{"formula": "ScGe2", "sg": "Cmcm", "xc": "DFT-r2SCAN", "ε2^inter(3 eV)": 16, "ε2^inter(5 eV)": 11}
{"formula": "Ca7Sn16WO32", "sg": "P1, #1", "xc": "DFT-r2SCAN", "mean atomic volume [Å^3/atom]": 15.2}
{"formula": "Zr3AlN(001)/hexagonal GaN(11-20) stack", "xc": "r²SCAN+rVV10", "remark": "this method failed a lab check: work of separation", "ideal work of separation (W_sep) [J m-2]": 2.61}
{"formula": "Zr2Co3", "sg": "Fdd2, #43", "xc": "DFT-r2SCAN", "PDOS(EF) of zirconium 4d orbitals per eV per atom of Zr": 0.79, "PDOS(EF) of cobalt 3d orbitals per eV per atom of Co": 0.71}
{"formula": "Eu2Tl3In", "sg": "P3m1", "xc": "DFT-r2SCAN", "density of states at the Fermi level [per eV per atom]": 0.21}
{"formula": "Cs2SrGeBr6", "sg": "Fm-3m, #225", "xc": "r²SCAN+rVV10", "nearest-neighbour Ge–Br distance [Å]": 2.76, "nearest-neighbour Sr–Br distance [Å]": 2.96, "nearest-neighbour Cs–Br distance [Å]": 4.04}
{"formula": "Cu3Ag2Au2", "sg": "C2/m, #12", "xc": "DFT-r2SCAN", "mean atomic volume [Å^3/atom]": 15.0}
{"formula": "ordered Hf0.5Zr0.5O2", "sg": "Cmmm, #65", "case": "tungsten-on-zirconium substitution", "xc": "r²SCAN with HSE06 band edges", "remark": "further charges may be stable", "no. of unpaired e⁻ (charge +2)": 0.00, "no. of unpaired e⁻ (charge +1)": 1, "no. of unpaired e⁻ (charge 0)": 2, "no. of unpaired e⁻ (charge -1)": 3}
{"formula": "LaPtAs", "sg": "P63/mmc, #194", "xc": "DFT-r2SCAN", "spectral position of the reflectivity minimum [nm]": 520, "reflectance at the local minimum of the reflection spectrum [%]": 38}
{"formula": "KYZnCl6", "sg": "P312, #149", "xc": "DFT-PBEsol", "electron band mass [m_0]": 0.74}
{"formula": "4H-SiC", "case": "boron-on-silicon substitution neighboring a germanium-on-silicon substitution", "xc": "DFT-HSE06", "pair binding energy ((B(Si)–Ge(Si))^0 formed from B(Si)^0 + Ge(Si)^0, positive = bound) [eV]": 0.07, "pair binding energy ((B(Si)–Ge(Si))^- formed from B(Si)^- + Ge(Si)^0, positive = bound) [eV]": 0.05}
{"formula": "rhombohedral Ba2BiSbO6", "case": "(0001)-plane biaxial strain: -1%", "xc": "PET-MAD-S 1.6 (machine-learned potential)", "E_strain [meV per atom]": 2.122, "mean biaxial stress (tension positive) [GPa]": -2.154}
{"formula": "Pm-3m SrMg(111) on R-3m Al4C3(0001)", "xc": "r²SCAN+rVV10 with HSE06 band edges", "remark": "this method failed a lab check: a barrier's change between two metals on one substrate", "electron barrier height [eV]": 0.74, "hole barrier height [eV]": 1.40}
{"formula": "Ga2B2As3Sb", "sg": "P3m1, #156", "xc": "rSCAN", "DOS within ~0.2 eV of EF [states/eV per atom]": 0.156}
{"formula": "Y5CSe4(10-17) surface", "sg": "R-3m, #166", "xc": "r²SCAN+rVV10", "surface energy per unit area [J m-2]": 0.99}
{"formula": "tetragonal Ru2Si3", "sg": "P-4c2, #116", "xc": "HSE06 + spin-orbit coupling", "thermopower S (undoped, T = 600 K) [uV/K]": 430, "thermopower S (undoped, T = 900 K) [uV/K]": 272}
{"formula": "AlSb", "sg": "P42/mnm, #136", "xc": "r²SCAN+rVV10", "band gap pressure coefficient [meV/GPa]": 15.0, "theoretical band gap volume deformation potential [eV]": -0.77, "theoretical change in the smallest direct energy gap per unit volumetric strain [eV]": 1.92, "modulus of hydrostatic compression [GPa]": 51.5, "experimental value": "AlSb (F-43m): pressure slope of the gap = -16 meV/GPa ((100) minimum); AlSb (zincblende, F-43m): bulk modulus = 58 GPa"}
{"formula": "Ti6Al2N", "sg": "P-3m1, #164", "case": "zinc-on-aluminum substitution, 1/6 substitution", "xc": "BEEF-vdW", "remark": "doubtful: it includes the strain energy of another functional's geometry", "substitution energy E_sub [eV]": 0.69}
{"formula": "Y4BiSeS2", "sg": "P2/m", "xc": "DFT-r2SCAN", "unscreened plasma frequency [eV]": 3.24, "r.m.s. Fermi speed [×10⁵ m/s]": 5.42, "bulk resistivity × electron mean free path [×10⁻¹⁶ Ω m²]": 26.4, "min. plasma freq. [eV]": 2.55, "maximum plasma energy ħω_p [eV]": 3.74, "ρλ product along the best axis [×10⁻¹⁶ Ω m²]": 20.3}
{"formula": "Ti3Ga", "sg": "I4/mmm, #139", "case": "(001)-plane biaxial strain: +2%", "xc": "PET-OMat-S (machine-learned potential)", "mean atomic volume [Å^3/atom]": 16.7, "experimental value": "unstrained Ti3Ga (P63/mmc): volume = 16.54 Å³/atom (diffraction)"}
{"formula": "Y2ZrRhPt2Zn3", "sg": "Amm2, #38", "xc": "DFT-r2SCAN", "stiffness coefficient c11 [GPa]": 143, "stiffness coefficient c12 [GPa]": 111, "stiffness coefficient c13 [GPa]": 99.5, "stiffness coefficient c22 [GPa]": 155, "stiffness coefficient c23 [GPa]": 98.3, "stiffness coefficient c33 [GPa]": 156}
{"formula": "hexagonal TaB2", "xc": "DFT-r2SCAN", "plasma energy ħω_p [eV]": 9.3, "root mean square electron velocity on the Fermi surface [×10⁶ m/s]": 0.99, "density of states at the Fermi level for both spins [per eV per atom]": 0.31, "electron-phonon coupling parameter λep": 1.12, "electron–phonon transport coupling constant λtr": 1.06, "energy below which phonons contribute 50% of the transport coupling constant λtr [meV]": 16}
{"formula": "BaO(100)/InSb(110) stack", "xc": "r²SCAN+rVV10", "ideal work of separation (W_sep) [J m-2]": 0.51, "smallest cross-interface atomic separation [Å]": 2.13, "interface dipole potential [eV]": -2.38}
{"formula": "tetragonal SiS2", "sg": "I-42d, #122", "xc": "DFT-r2SCAN", "stiffness coefficient c11 [GPa]": 59.2, "stiffness coefficient c12 [GPa]": -2.4, "stiffness coefficient c13 [GPa]": 29.2, "stiffness coefficient c33 [GPa]": 55.1, "stiffness coefficient c44 [GPa]": 36.3, "stiffness coefficient c66 [GPa]": 17.4}